DFT results

Task: estimate the r2SCAN+rVV10 result for orthorhombic Ga2Se3 (Imm2).
Answer: shear modulus G 23.5 GPa, Young's modulus 58.4 GPa, Poisson's ratio (μ) 0.24, ρ 5.07 g cm⁻³, modulus of hydrostatic compression 37.1 GPa and Ranganathan–Ostoja-Starzewski anisotropy index 1.3
When Ga2Se3 (Cc) is measured, the bulk modulus is 51 GPa (powder, high-pressure X-ray diffraction). When Ga2Se3 (F-43m) is measured, the Young's modulus is 60.5 GPa (Berkovich nanoindentation).

Q: What does r²SCAN give for Heusler LiAg$_2$In (Fm-3m, cubic)?
A: The shear modulus G is 19.2 GPa, the Young's modulus is 52.8 GPa, the Poisson's ratio (μ) is 0.37, the ρ is 7.90 g cm⁻³, the modulus of hydrostatic compression is 70.2 GPa and the Ranganathan–Ostoja-Starzewski anisotropy index is 6.6.

Task: estimate the r2SCAN+U result for CrPO4 (Pnma).
Answer: shear modulus G 70.6 GPa, Young's modulus 168 GPa, Poisson's ratio (μ) 0.19, ρ 3.80 g cm⁻³, modulus of hydrostatic compression 89.8 GPa and Ranganathan–Ostoja-Starzewski anisotropy index 0.08

Q: What does r²SCAN give for YSc2Al (Immm)?
A: The shear modulus G is 41.6 GPa, the Young's modulus is 101 GPa, the Poisson's ratio (μ) is 0.22, the ρ is 3.51 g cm⁻³, the modulus of hydrostatic compression is 60.7 GPa and the Ranganathan–Ostoja-Starzewski anisotropy index is 0.88.

Task: estimate the r²SCAN result for Nb5Pd4As4 (I4/m).
Answer: shear modulus G 60.7 GPa, Young's modulus 164 GPa, Poisson's ratio (μ) 0.35, ρ 9.39 g cm⁻³, modulus of hydrostatic compression 180 GPa and Ranganathan–Ostoja-Starzewski anisotropy index 0.23

Task: estimate the r²SCAN result for Ti$_3$NiIr$_2$GaAl$_2$ (Amm2, orthorhombic).
Answer: shear modulus G 95.6 GPa, Young's modulus 245 GPa, Poisson's ratio (μ) 0.28, ρ 8.95 g cm⁻³, modulus of hydrostatic compression 185 GPa and Ranganathan–Ostoja-Starzewski anisotropy index 0.07

Q: What does r²SCAN give for C15 ZrMo$_2$?
A: The shear modulus G is 60 GPa and the Young's modulus is 165 GPa.
Experimentally, ZrMo2 (Fd-3m) has a shear modulus of 66.1 GPa (longitudinal and transverse sound velocities).

Task: estimate the r²SCAN result for K$_3$Mg$_2$H$_7$ (I4/mmm, tetragonal).
Answer: shear modulus G 22.7 GPa, Young's modulus 53.8 GPa, Poisson's ratio (μ) 0.18, ρ 1.67 g cm⁻³, modulus of hydrostatic compression 28.3 GPa and Ranganathan–Ostoja-Starzewski anisotropy index 0.26

Q: What does r²SCAN give for Ta$_5$Al (Cmmm, orthorhombic)?
A: The shear modulus G is 62.9 GPa, the Young's modulus is 170 GPa, the Poisson's ratio (μ) is 0.35, the ρ is 14.6 g cm⁻³, the modulus of hydrostatic compression is 189 GPa and the Ranganathan–Ostoja-Starzewski anisotropy index is 0.91.

Q: What does r2SCAN+rVV10 give for Hg$_3$TeI$_4$ (Cc, monoclinic)?
A: The shear modulus G is 6 GPa and the Young's modulus is 15 GPa.

Q: What does r²SCAN give for Zr2FeSi2 (P4/mbm)?
A: The shear modulus G is 94 GPa and the Young's modulus is 231 GPa.

Task: estimate the r²SCAN result for Ca$_2$Ru$_2$Al$_2$B (I4/mmm, tetragonal).
Answer: shear modulus G 56 GPa and Young's modulus 135 GPa

Task: estimate the r²SCAN result for Ba$_2$MgSn$_6$ (P-3m1, trigonal).
Answer: shear modulus G 18.9 GPa, Young's modulus 49.0 GPa, Poisson's ratio (μ) 0.30, ρ 6.13 g cm⁻³, modulus of hydrostatic compression 40.3 GPa and Ranganathan–Ostoja-Starzewski anisotropy index 0.26

Q: What does r²SCAN give for AgTi$_2$Se$_4$ (P2/m, monoclinic)?
A: The shear modulus G is 24.3 GPa, the Young's modulus is 63.5 GPa, the Poisson's ratio (μ) is 0.30, the ρ is 5.62 g cm⁻³, the modulus of hydrostatic compression is 52.4 GPa and the Ranganathan–Ostoja-Starzewski anisotropy index is 1.2.

Task: estimate the r²SCAN result for LaCoGeSi$_2$ (I4mm, tetragonal).
Answer: shear modulus G 69.5 GPa, Young's modulus 173 GPa, Poisson's ratio (μ) 0.25, ρ 6.26 g cm⁻³, modulus of hydrostatic compression 114 GPa and Ranganathan–Ostoja-Starzewski anisotropy index 0.02

Q: What does r2SCAN+rVV10 give for BaSrAs6 (Cm)?
A: The shear modulus G is 25.9 GPa, the Young's modulus is 64.9 GPa, the Poisson's ratio (μ) is 0.25, the ρ is 5.33 g cm⁻³, the modulus of hydrostatic compression is 43.2 GPa and the Ranganathan–Ostoja-Starzewski anisotropy index is 0.39.

Q: What does r²SCAN give for SmPtSn (P-62m, hexagonal)?
A: The shear modulus G is 56.2 GPa, the Young's modulus is 145 GPa, the Poisson's ratio (μ) is 0.29, the ρ is 11.5 g cm⁻³, the modulus of hydrostatic compression is 115 GPa and the Ranganathan–Ostoja-Starzewski anisotropy index is 0.13.

Task: estimate the r²SCAN result for Mg4NiZn3 (P4/mmm).
Answer: shear modulus G 33.7 GPa, Young's modulus 86.3 GPa, Poisson's ratio (μ) 0.28, ρ 4.47 g cm⁻³, modulus of hydrostatic compression 65.5 GPa and Ranganathan–Ostoja-Starzewski anisotropy index 3.8

Q: What does r²SCAN give for BaMgAg2In (I-4m2)?
A: The shear modulus G is 12.8 GPa, the Young's modulus is 35.1 GPa, the Poisson's ratio (μ) is 0.37, the ρ is 6.14 g cm⁻³, the modulus of hydrostatic compression is 44.3 GPa and the Ranganathan–Ostoja-Starzewski anisotropy index is 0.93.

Q: What does r²SCAN give for ZrMnSb$_2$ (P-3m1, trigonal)?
A: The shear modulus G is 44.5 GPa, the Young's modulus is 110 GPa, the Poisson's ratio (μ) is 0.24, the ρ is 6.87 g cm⁻³, the modulus of hydrostatic compression is 68.9 GPa and the Ranganathan–Ostoja-Starzewski anisotropy index is 0.84.

Q: What does r²SCAN give for TlPtF$_6$ (R-3, rhombohedral)?
A: The shear modulus G is 9.4 GPa, the Young's modulus is 24.2 GPa, the Poisson's ratio (μ) is 0.29, the ρ is 6.65 g cm⁻³, the modulus of hydrostatic compression is 17.5 GPa and the Ranganathan–Ostoja-Starzewski anisotropy index is 3.4.

Q: What does r²SCAN give for SrYGa$_3$ (Cmcm, orthorhombic)?
A: The shear modulus G is 38.8 GPa, the Young's modulus is 95.2 GPa, the Poisson's ratio (μ) is 0.23, the ρ is 5.18 g cm⁻³, the modulus of hydrostatic compression is 57.7 GPa and the Ranganathan–Ostoja-Starzewski anisotropy index is 0.15.

Task: estimate the r²SCAN result for LiVS2 (P31m).
Answer: shear modulus G 45 GPa and Young's modulus 112 GPa

Task: estimate the LDA result for La$_5$Sc (Cmcm, orthorhombic).
Answer: shear modulus G 22 GPa and Young's modulus 53 GPa

Q: What does r²SCAN give for ZrTa$_3$Re$_4$ (Im-3m, cubic)?
A: The shear modulus G is 130 GPa and the Young's modulus is 336 GPa.

Task: estimate the r²SCAN result for SrPt$_4$In (F-43m, cubic).
Answer: shear modulus G 45.9 GPa, Young's modulus 125 GPa, Poisson's ratio (μ) 0.36, ρ 14.4 g cm⁻³, modulus of hydrostatic compression 147 GPa and Ranganathan–Ostoja-Starzewski anisotropy index 0.13

Task: estimate the r²SCAN result for YAu$_3$Al$_7$ (R-3c, rhombohedral).
Answer: shear modulus G 69.9 GPa, Young's modulus 174 GPa, Poisson's ratio (μ) 0.24, ρ 7.35 g cm⁻³, modulus of hydrostatic compression 113 GPa and Ranganathan–Ostoja-Starzewski anisotropy index 0.22

Q: What does r²SCAN give for BaSrCuSi (R3m, rhombohedral)?
A: The shear modulus G is 11 GPa and the Young's modulus is 27 GPa.

Task: estimate the r²SCAN result for Hf$_2$FeSi (Cmcm, orthorhombic).
Answer: shear modulus G 76.3 GPa, Young's modulus 195 GPa, Poisson's ratio (μ) 0.28, ρ 11.1 g cm⁻³, modulus of hydrostatic compression 144 GPa and Ranganathan–Ostoja-Starzewski anisotropy index 1.6

Task: estimate the r²SCAN result for Al$_2$Ge$_2$O$_7$ (P2$_1$/c, monoclinic).
Answer: shear modulus G 68.9 GPa, Young's modulus 176 GPa, Poisson's ratio (μ) 0.28, ρ 4.14 g cm⁻³, modulus of hydrostatic compression 129 GPa and Ranganathan–Ostoja-Starzewski anisotropy index 0.28

Task: estimate the r2SCAN+rVV10 result for La$_6$Ir$_2$Se$_3$S (C2/m, monoclinic).
Answer: shear modulus G 31.9 GPa, Young's modulus 83.5 GPa, Poisson's ratio (μ) 0.31, ρ 7.46 g cm⁻³, modulus of hydrostatic compression 71.7 GPa and Ranganathan–Ostoja-Starzewski anisotropy index 0.28

Q: What does r²SCAN give for LaAg$_9$Zn$_3$ (C2/m, monoclinic)?
A: The shear modulus G is 26.2 GPa, the Young's modulus is 71.8 GPa, the Poisson's ratio (μ) is 0.37, the ρ is 9.21 g cm⁻³, the modulus of hydrostatic compression is 93.4 GPa and the Ranganathan–Ostoja-Starzewski anisotropy index is 0.58.